[HSE06] Ga7AsSb6 in Imm2, neutral As-on-Sb antisite (site 2 of 3), 28-atom cell: theoretical widest DOS gap near the Fermi level E_F = 0.511 eV, theoretical E_LUMO − E_HOMO = 0.511 eV
[r2SCAN] cubic CaSn₃ in Pm3̄m: formation enthalpy = -0.4 eV/atom [measured: formation enthalpy -180 kJ/mol, or -0.466 eV per atom (at 298 K)]